- Ni₂SiO₄ [Fd3̄m, no. 227]: Hartree-Fock largest local magnetic moment (spin contribution) 1.903 Bohr magnetons; vs expt.: Ni2SiO4 (Pnma): ordered moment 2.08 μB (for Ni, the larger of two sites' moments, at 2 K, by neutron diffraction, on a powder)
- ThCr2Si2-type TlCo₂S₂ [I4/mmm, no. 139]: r²SCAN real part of the relative permittivity at 633 nm 13, imaginary part of the dielectric constant at a wavelength of 633 nm 11
- ordered Cd₀.₆₂₅Hg₀.₃₇₅S [P3m1, no. 156]: HSE06 minimum optical phonon frequency ω_min at the Γ point (imaginary modes negative) 17.32 cm⁻¹
- Ba₂CrNbO₆ [P6₃/mmc, no. 194]: r2SCAN+U VB1–VB2 splitting in the spin channel of the VBM 0.00 eV
- C₂₂H₃₀N₄O₂ [P1̄, no. 2]: r2SCAN with spin–orbit coupling spin splitting ΔEVB 0.00 meV, k-linear spin-splitting coefficient of the valence band 0.00 eV Å, CB spin splitting 0.00 meV, conduction band spin splitting parameter αc 0.00 eV Å
- LaAgMgSe3 [C2/m]: r2SCAN+rVV10 crystal density 5.89 g cm⁻³, energy above the convex hull of competing phases 63 meV/atom, cohesive energy 4.34 eV per atom
- BaCaFe4O7 [Cc]: r2SCAN+U crystal density 4.67 g cm⁻³
- Sr₂CaN [Immm, no. 71]: r2SCAN+rVV10 d ln M/d ln V 1.35, bulk modulus B 23.1 GPa
- BaMgIrO6 [P312]: r2SCAN shifted to the HSE06 gap calculated E_onset − Eg 0.16 eV, direct absorption onset at α = 10 μm⁻¹ 1.41 eV, direct-transition absorption coefficient α(589 nm) 11 per μm, limiting efficiency of a 0.5-micrometre-thick solar cell based on the direct absorption spectrum 27.6 %
- cubic V₃Sb(100)/orthorhombic KO(110): r2SCAN+rVV10 (remark: this method failed a lab check: work of separation) W_sep 4.07 J/m^2
- AgV₂O₆ [P1̄, no. 2], for T = 600 K: r²SCAN phonon thermal conductivity 3.0 W/(m·K), lattice thermal conductivity κ_pure of isotopically pure material 3.0 W/(m·K), lattice thermal conductivity κL for 100 nm grains 2.7 W/(m·K), thermal diffusivity of the lattice 0.92 mm²/s, heat capacity at constant volume (Cv) 3.27 MJ/(m³ K), heat-capacity-weighted mean anharmonic linewidth relative to frequency (%) 5.2
- WRu₃ [Imm2, no. 44]: PBEsol volume 14 A^3/atom
- K₃Sr₂IrO₆ [C2/m, no. 12]: r2SCAN shifted to the HSE06 gap refractive index along the b axis at 589 nm 1.29, refractive index along the a axis at 589 nm 1.73, refractive index along c* at a wavelength of 589 nm 2.12
- Cd₂MnPuO₆ [R3̄, no. 148]: r2SCAN+U volume 13 A^3/atom
- Pd₉Ni₂Au [P4/mmm, no. 123], P = 6 GPa: PBEsol density of states within about 0.4 eV of the Fermi energy 1.465 states/eV per atom, spin polarization near the Fermi level -30.98 %, largest local magnetic moment (spin contribution) 0.805 Bohr magnetons, magnetocrystalline anisotropy energy (positive for an easy axis) 0.002 meV/atom, MAE density (easy axis if positive) 0.025 MJ/m³, orbital moment m_orb of the most strongly magnetic element 0.100 Bohr magnetons
- cubic ZnTe, pair made of a vacant zinc site and nitrogen on the tellurium site: HSE06 (remark: N_Te–v_Zn can rearrange into a lower defect) binding energy of the complex for Fermi energy at mid-gap (> 0 is attractive) -0.79 eV, binding energy of the complex for Fermi energy at the conduction band edge (> 0 is attractive) -1.21 eV, binding energy of the complex for neutral pair from neutral constituents (> 0 is attractive) 0.34 eV